Simulation summary

Q: What does r2SCAN meta-GGA give for RhBC3N3 [Imma, No. 74] (non-spin-polarized)?
A: The mean atomic volume is 11 Å³ per atom.

In experiments on GaRu (Pm-3m), the volume is 13.64 Å³/atom (diffraction).
Task: estimate the PBE+SOC result for B2 GaRu [Pm-3m, No. 221].
Answer: mean atomic volume 14 Å³ per atom

Task: estimate the r2SCAN meta-GGA result for HfNiGe [P6_3mc, No. 186].
Answer: mean atomic volume 16 Å³ per atom

When TlInSe2 (I4/mcm) is measured, the volume is 27.90 Å³/atom (diffraction).
Q: What does DFT (PBE) give for tetragonal TlInSe2 [I4/mcm]?
A: The mean atomic volume is 30 Å³ per atom.

Experiment gives TaB2 (P6/mmm) a volume of 8.90 Å³/atom (diffraction).
Task: estimate the DFT (PBE) result for AlB2-type TaB2 [P6/mmm].
Answer: mean atomic volume 9 Å³ per atom

Q: What does DFT (PBE) give for ThMgSb [I4/mmm, No. 139]?
A: The mean atomic volume is 27 Å³ per atom.

Q: What does r²SCAN+rVV10 give for BaLuAuSe3 [Cmcm, No. 63]?
A: The mean atomic volume is 26 Å³ per atom.

Task: estimate the r²SCAN+U result for Li2FeO3 [Cc].
Answer: mean atomic volume 8 Å³ per atom

Q: What does r2SCAN meta-GGA give for CsLaHfZrO6 [Amm2, No. 38] ((2,2) superlattice)?
A: The mean atomic volume is 15 Å³ per atom.

When unstrained CdTe (F-43m) is measured, the volume is 34.01 Å³/atom (diffraction).
Q: What does MACE-MPA-0 (machine-learned potential) give for zinc-blende CdTe [F-43m] (+1.6% uniaxial strain along [110])?
A: The mean atomic volume is 37 Å³ per atom.

Q: What does DFT (PBE) give for Li2BaMg2 [I4/mmm]?
A: The mean atomic volume is 31 Å³ per atom.

Q: What does r²SCAN+rVV10 give for NbO2Cl [P2_1/m, No. 11]?
A: The mean atomic volume is 18 Å³ per atom.

Task: estimate the DFT (PBE) result for Ga3PSb2 [Imm2, No. 44].
Answer: mean atomic volume 27 Å³ per atom

Q: What does DFT (PBEsol) give for CaLaBe2Si2 [P-3m1, No. 164]?
A: The mean atomic volume is 19 Å³ per atom.

Q: What does r2SCAN meta-GGA give for ErScO3 [R3c, No. 161] (non-spin-polarized)?
A: The mean atomic volume is 13 Å³ per atom.

Q: What does r2SCAN meta-GGA give for CuBe2Ta3N3 [P3m1, No. 156]?
A: The mean atomic volume is 10 Å³ per atom.